## Sr₂SiS₄ in P2₁/m
evGW0 from r2SCAN results
least direct gap by evGW0: 5.16 eV
experimental value: optical gap = 4.35 eV (roughly, the onset of absorption, at an unstated temperature, by diffuse reflectance, on a powder)

## Cd₃TeSe₂ in P3m1
evGW0 from r2SCAN results
least direct gap by evGW0: 1.28 eV